Q: What does r2SCAN meta-GGA give for MgRh6Si4 in P-6m2, #187?
A: The DOS(E_F) is 0.33 per eV per atom.

Task: estimate the r2SCAN shifted to the HSE06 gap result for BaSrBiInO6 in P42/nnm.
Answer: ordinary index n_o at 589 nm (E ⊥ c) 2.41 and refractive index n_c at 589 nm 2.40

Task: estimate the r2SCAN+rVV10 result for CsNaThBr6 in P-31c.
Answer: E(VB) − E(VB−1) 0.00 eV

Task: estimate the r2SCAN with spin–orbit coupling result for LaPtSb in F-43m, #216.
Answer: depth of the split-off band below the valence-band maximum 0.62 eV, spin-orbit-induced spin splitting in the valence band 8 meV and spin-orbit-induced spin splitting in the conduction band 0.00 meV

Q: What does r2SCAN+rVV10 with HSE06 band edges give for single-layer Bi2Se3/PtTe (remark: this method failed a lab check: a barrier's change between two contacts, against spectra)?
A: The p-type barrier height is 1.39 eV.

Q: What does r2SCAN+U give for FeSnF4 in C2/c?
A: The energy above the ground-state hull is 24 meV/atom, the mass per unit volume is 4.85 g cm⁻³ and the E_form (SOC) is -2.448 eV atom⁻¹.

Q: What does r2SCAN with HSE06 band edges give for F on O's site in In2O3 in Pbcn (site 4c at 0 0.96 0.25, in the growth that favours it most) (remark: Its formation energy is below zero at every Fermi level, so either the crystal takes up this defect in bulk, or a competing phase that would limit it isn't listed)?
A: The formation energy in the +1 charge state with the Fermi level at the valence band maximum is -2.88 eV and the formation energy in the 0 charge state with the Fermi level at the valence band maximum is -0.41 eV.

Q: What does MS0 give for Hf3SnC in Pm-3m, #221?
A: The density of states within about 0.2 eV of the Fermi energy is 0.695 states/eV per atom.

Task: estimate the r2SCAN+rVV10 result for Na2Pb2InBr7 in Imm2, #44.
Answer: Na–Br nearest-neighbor distance 2.94 Å, Pb–Br nearest-neighbor distance 2.95 Å and In–Br nearest-neighbor distance 3.29 Å

Q: What does r2SCAN meta-GGA give for Sc3Mg13 in Amm2, #38?
A: The intensity reflection coefficient at 450 nm is 62 %, the intensity reflection coefficient at 550 nm is 68 %, the intensity reflection coefficient at 633 nm is 70 % and the intensity reflection coefficient at 650 nm is 71 %.

Q: What does r2SCAN meta-GGA give for RhPtBi2 in Pm, #6?
A: The interband imaginary permittivity ε″ at 3 eV is 16 and the interband imaginary permittivity ε″ at 5 eV is 8.5.

Task: estimate the optB86b-vdW result for the S_Se defect (next to 3 Pd) in PtPd2Te4Se2 in Cm, #8 (on 1 of 6 sublattice sites) (remark: doubtful: the average over energy may be far from the value at the Fermi level itself, and can even change the other way).
Answer: density of states within about 0.4 eV of the Fermi energy 0.409 states/eV per atom

Q: What does r2SCAN meta-GGA give for Ba5Ta2O9(O2) in C2/c, #15?
A: The principal EFG component V_zz at the Ta site is -4.96 ×10²¹ V/m², the asymmetry parameter of the electric field gradient at Ta is 0.51, the Ta quadrupolar coupling constant C_Q (absolute value) is 380 MHz and the highest zero-field quadrupole resonance frequency of the Ta nuclei is 79.3 MHz.

Q: What does r2SCAN meta-GGA give for Ba4Mg(CN2)4F2 in P21/c, #14?
A: The stiffness coefficient c44 is 41.4 GPa, the stiffness coefficient c55 is 33.1 GPa, the stiffness coefficient c66 is 30.6 GPa, the stiffness coefficient c15 is 4.0 GPa, the stiffness coefficient c25 is -3.4 GPa and the stiffness coefficient c35 is -1.5 GPa.

Q: What does r2SCAN+rVV10 give for P-3m1 PtSe2(0001)/P41212 MgAs4(100)?
A: The shortest interatomic distance across the interface is 2.62 Å and the interface dipole is 0.291 eV.

Task: estimate the PBE0 result for monoclinic Ba2BiTaO6 (under uniaxial strain of -4.5% in the [010] direction, other dimensions fixed).
Answer: calculated lowest direct bandgap 3.995 eV
In the lab, Ba2BiTaO6 (R-3) shows a band gap of 3.2 eV (film, 40 nm, optical absorption).

Q: What does r2SCAN meta-GGA give for BaCa2Cu in P4/mmm?
A: The E_coh per atom is 2.48 eV atom⁻¹ and the mass per unit volume is 3.27 g cm⁻³.

Q: What does r2SCAN meta-GGA give for Sc2Rh in Fd-3m, #227?
A: The principal EFG component V_zz at the Rh site is -0.53 ×10²¹ V/m² and the asymmetry parameter of the electric field gradient at Rh is 0.00.

Task: estimate the r2SCAN+rVV10 result for Rb3LiU2Te6 in C2/m, #12.
Answer: net magnetization 0.3 μB per atom

Task: estimate the r2SCAN meta-GGA result for Ge3O4 in P42/mbc, #135 (T = 300 K).
Answer: frequency below which phonons contribute 50% of κ_L in 100 nm grains 66 cm⁻¹ and frequency below which phonons contribute 90% of κ_L in 100 nm grains 276 cm⁻¹

Task: estimate the r2SCAN+rVV10 result for Ba4AuSe3 in Pmmm, #47.
Answer: product of resistivity and electron mean free path along the least favourable axis 64.1 ×10⁻¹⁶ Ω m² and spin polarisation of the current 32 %

Task: estimate the r2SCAN meta-GGA result for Ag3Au4Sn in I4/mmm, #139.
Answer: B_0 115 GPa

Task: estimate the r2SCAN+rVV10 result for C12H24CdN10O10 in P-1.
Answer: stiffness coefficient c45 -6.2 GPa, stiffness coefficient c46 0.9 GPa and stiffness coefficient c56 -2.1 GPa

Task: estimate the r2SCAN+rVV10 result for Ba4SeS3 in Cmmm.
Answer: stiffness coefficient c44 17.9 GPa, stiffness coefficient c55 43.4 GPa and stiffness coefficient c66 17.9 GPa

Q: What does r2SCAN meta-GGA give for Y2RuGe in P21/m, #11?
A: The interband imaginary permittivity ε″ at 0.5 eV is 53, the interband imaginary permittivity ε″ at 0.75 eV is 44, the interband imaginary permittivity ε″ at 1 eV is 38, the interband imaginary permittivity ε″ at 1.25 eV is 35, the interband imaginary permittivity ε″ at 1.5 eV is 29 and the interband imaginary permittivity ε″ at 2 eV is 18.

Task: estimate the r2SCAN meta-GGA result for TiCrGe in Pnma, #62 (remark: metallic, and in good metals electrons carry most of the heat).
Answer: ratio of bulk modulus to shear modulus 1.45, longitudinal acoustic velocity 5.95 km/s, shear wave velocity 3.56 km/s, average sound velocity 3.94 km/s, Debye temperature (Θ_D) 474 K and theoretical minimum κ_L 1.2 W/mK

Q: What does HSE06 hybrid DFT give for MgB2GeO6 in R-3, #148 (+3% shear, axes [1-100] and [0001])?
A: The calculated VBM–CBM gap is 6.6 eV.

Task: estimate the r2SCAN meta-GGA result for Sr2Ni(001) in C2/m, #12.
Answer: vacuum work function 2.5 eV

Q: What does GLLB-SC give for AlBNP in P3m1, #156 (-1.5% (0001) biaxial strain)?
A: The calculated lowest direct bandgap is 2.192 eV.

Q: What does r2SCAN meta-GGA give for Co3BeSi2(111) in Cmmm, #65?
A: The E_surf is 2.3 J/m².

Q: What does DFT (PBEsol) give for Hf4TaW3Si4 in I-42m, #121 (-2.25% (001) biaxial strain)?
A: The unit cell dimension a is 5.175 Å, the c is 14.51 Å, the mass per unit volume is 13.32 g cm⁻³, the average nearest-neighbor distance is 2.634 Å, the shortest center-to-vertex distance in the Hf coordination polyhedron is 2.677 Å and the first-shell Hf bond distance (max.) is 2.719 Å.

Task: estimate the r2SCAN meta-GGA result for MgAs2O6 in P42/mnm, #136.
Answer: mass per unit volume 5.31 g cm⁻³, signed distance to the hull of all other phases (positive above) 114 meV/atom and E_coh per atom 4.38 eV atom⁻¹